Simulation summary

formula & space group & case & functional & remark & result & observed \\
\hline
TmCuGe & P63mc & -2.4% uniaxial strain along [11-20] & HSE & - & magnetic moment 0.67 μ_B/atom & - \\
LiLaAlGe2 & P3m1 & - & r²SCAN & - & theoretical E_gap 0.00 eV & - \\
Cu1 Rh1 Zr4 & No. 65 & - & r²SCAN & - & ρ × λ (worst axis) 22.0 ×10⁻¹⁶ Ω m² & - \\
TiAl(101) [P4/mmm]/RuGa2(001) [Fddd] stack, coincidence cell 2 & - & - & r²SCAN+rVV10 with HSE06 band edges & this method failed a lab check: a barrier's change between two metals on one substrate & electron injection barrier 0.679 eV; hole injection barrier -0.0901 eV & - \\
Fe21Al2B6 & Fm-3m & - & PBEsol+DMFT at 600 K with a fixed double counting, paramagnetic & - & Eg (DMFT, paramagnetic) 0.0 eV; largest instantaneous local magnetic moment along one axis from DMFT 2.56 Bohr magnetons; maximum persistent local magnetic moment along one axis in the paramagnetic state (DMFT) 2.20 Bohr magnetons & - \\
Ge1 N3 Sr3 & No. 148 & hole carriers & HSE06 + spin-orbit coupling & - & Seebeck coefficient S at T = 900 K and doping concentration 1e+18 cm⁻³ 100 μV K⁻¹; Seebeck coefficient S at T = 900 K and doping concentration 1e+19 cm⁻³ 478 μV K⁻¹; Seebeck coefficient S at T = 900 K and doping concentration 1e+20 cm⁻³ 319 μV K⁻¹; Seebeck coefficient S at T = 900 K and doping concentration 1e+21 cm⁻³ 129 μV K⁻¹ & - \\
La2 P1 Te1 & No. 166 & (10-14) surface plane & r²SCAN & - & surface formation energy 0.59 J m⁻² & - \\
Ag1 Cu1 Hg1 S4 Si1 & No. 82 & absolute temperature 300 K & r²SCAN & - & κph ∥ a 0.88 W m⁻¹ K⁻¹; lattice thermal conductivity along the b axis 0.88 W m⁻¹ K⁻¹; lattice thermal conductivity along the c axis 0.51 W m⁻¹ K⁻¹ & - \\
Am1 Cl6 Fr2 Rb1 & No. 225 & - & HSE & - & theoretical smallest valence-to-conduction band separation at the same k-point 3.20 eV & - \\
Ca1 Li1 Sb1 & No. 62 & - & r²SCAN + spin-orbit coupling & The undoped crystal's own electrons and holes change the coefficient by 10 μV/K or more up to 10¹⁸ per cm³ at 900 K, and the second set's often at heavier doping and lower temperature too. Those values hang on the gap, and on giving electrons and holes the same relaxation time. r2SCAN usually makes a gap too narrow. HSE06 gives these bands a gap of 1.06 eV & undoped Seebeck coefficient at 600 K 132 μV K⁻¹; undoped Seebeck coefficient at 900 K 68 μV K⁻¹ & - \\
Te1 Zn1 & No. 216 & - & TM & - & atomic volume 27.8 Å^3/atom & volume 28.08 Å³/atom (diffraction) \\
Cs5 I1 O6 & No. 12 & - & r²SCAN & - & r2SCAN band gap without spin-orbit coupling 2.15 eV & - \\
Al2 Sb6 Sr5 & No. 55 & - & r²SCAN+rVV10 & - & magnetic moment 0.00 μ_B/atom & - \\
C15H9NO6 & No. 2 & - & r²SCAN+rVV10 & - & effective electron mass at 18° to the [011] direction 26 m_0 & - \\
BaGe4O9 & P321 & - & r²SCAN & - & E_above_hull 0.0 meV per atom; cohesive energy 5.18 eV/atom; crystal density 5.10 g/cm3 & BaGe4O9 (hexagonal): density 5.09 g/cm³ \\
α-TiPd & - & (100)-plane biaxial strain: +1.2% & GGA-PBEsol & - & lowest zone-center optical phonon frequency (negative if imaginary) 76.81 cm⁻¹ & - \\
(C3H5ON2)(NO3) & No. 9 & - & r²SCAN+rVV10 & - & DOS effective mass md* of the conduction band 14 m_0; conduction-band effective DOS at 300 K 1.3e+21 per cm³; energy offset of the second conduction band from the first 0.00 eV; mh 6.7 m_0; density of states effective mass of holes 12 m_0; valence band effective density of states Nv at 300 K 1.1e+21 per cm³ & - \\
GaCrSe3 & Cmc21 & at 300 K & r²SCAN+rVV10 & - & phonon frequency below which 50% of the heat is carried 48 cm⁻¹; phonon frequency below which 90% of the heat is carried 103 cm⁻¹ & - \\
Ge2 O4 Sn1 & No. 135 & - & r²SCAN & - & closest Ge–O contact distance 1.98 angstrom; closest Sn–O contact distance 2.06 angstrom & - \\
CaAu3In2 & P6/mmm & - & r²SCAN & - & magnitude of CQ(In) 181 MHz; highest-frequency In NQR line 30.1 MHz & - \\
Br1 Ga2 I1 Te2 & No. 8 & - & r²SCAN+rVV10 & - & E_above_hull 46 meV per atom; cohesive energy 2.87 eV/atom; crystal density 4.70 g/cm3; ΔHf (incl. SOC) -0.527 eV/atom & - \\
Al4 Mn1 Ni2 & No. 166 & - & PBEsol+DMFT & - & max. long-lived d moment (PM state) 1.842 Bohr magnetons; largest unscreened (instantaneous) d-shell local moment 2.489 Bohr magnetons; quasi-particle mass in units of the bare band mass 3.014 & - \\
InNbO4 & P2/c & interstitial O & r²SCAN with HSE06 band edges & further charges may be stable & no. of unpaired e⁻ (charge +2) 0.00; no. of unpaired e⁻ (charge +1) 1; no. of unpaired e⁻ (charge 0) 0.00; no. of unpaired e⁻ (charge -2) 0.00 & - \\
Ba3 Cu4 P2 & No. 164 & (01-13) surface plane & r²SCAN+rVV10 & - & work function Φ 2.73 eV & - \\